Computed values

With DFT (r2SCAN), we obtain for tetragonal AgNi2VSe4 (space group P-42m) a net spin moment of 0.0 μB/atom.

Calculations on orthorhombic VNiRhIr (space group Pmmm) with DFT (r2SCAN) yield a net spin moment of 0.2 μB/atom.

Calculations on monoclinic Li3NiCoMnO6 (space group C2) with B3LYP (remark: in its own antiferromagnetic order) yield a net spin moment of 0.0 μB/atom.

Calculations on hexagonal Zr3Co2Au3 (space group P-62m) with DFT (r2SCAN) yield a net spin moment of 0.0 μB/atom.

With DFT (r2SCAN), we obtain for monoclinic Nb3Co3AlSnSb (space group Cm) a net spin moment of 0.0 μB/atom.

Calculations on tetragonal ScTiSi (space group I4/mmm) with DFT (r2SCAN) yield a net spin moment of 0.5 μB/atom.

Calculations on the (001) tetragonal Mo2VO6 surface (space group P4_2/mnm) (4.2 Å film) with DFT (r2SCAN) yield a net spin moment of 0.3 μB/atom.

With DFT (r2SCAN), we obtain for cubic Ni7Si (space group Fm-3m) a net spin moment of 0.4 μB/atom.

With DFT (r2SCAN), we obtain for rock-salt GdTe a net spin moment of 0.0 μB/atom.

With DFT (r2SCAN), we obtain for KGdS4 (space group P4/nbm) a net spin moment of 0.0 μB/atom.

In the lab, unstrained MnB (Cmcm) shows a saturation moment per atom of 0.77 μB (10 K, vibrating-sample magnetometry). Calculations on MnB (space group Cmcm) (+3% biaxial strain in the (001) plane) with DFT-PBEsol yield a net spin moment of 0.9 μB/atom.

Calculations on monoclinic K2AgPu2S6 (space group C2/m) with r²SCAN+rVV10 yield a net spin moment of 0.6 μB/atom.

Calculations on the (11-20) surface of MnFeNi2 (space group R3m) (3.7 Å film) with DFT (r2SCAN) yield a net spin moment of 2.1 μB/atom.

Calculations on cubic Th3P2N2 (space group I2_13) with DFT (r2SCAN) yield a net spin moment of 0.0 μB/atom.

With r²SCAN+U, we obtain for monoclinic Cs4FeO4 (space group P2_1/c) a net spin moment of 0.0 μB/atom.

Calculations on In2O3 (space group Pnma) with r²SCAN+rVV10 yield a net spin moment of 0.0 μB/atom.

With DFT (r2SCAN), we obtain for tetragonal NaGdCr2O8 (space group I-4m2) a net spin moment of 0.6 μB/atom.

Calculations on cubic Mg6GeO8 (space group Fm-3m) with DFT (r2SCAN) yield a net spin moment of 0.0 μB/atom.

With DFT (r2SCAN), we obtain for rhombohedral V2Ru3Si2 (space group R3m) a net spin moment of 0.0 μB/atom.

Calculations on triclinic K2AgSnCl8 (space group P-1) with r²SCAN+rVV10 yield a net spin moment of 0.0 μB/atom.

Calculations on monoclinic Sr3MgGeP4 (space group C2) with DFT (r2SCAN) yield a net spin moment of 0.0 μB/atom.

With DFT (r2SCAN), we obtain for Y2Sc3Ni3 (space group Cmcm) (remark: the magnetic order is undecided) a net spin moment of 0.0 μB/atom.

With r²SCAN+U, we obtain for monoclinic Ca2TiTaO6 (space group C2/m) a net spin moment of 0.0 μB/atom.

Calculations on trigonal Cs2SeO3 (space group P-3m1) with DFT (r2SCAN) yield a net spin moment of 0.0 μB/atom.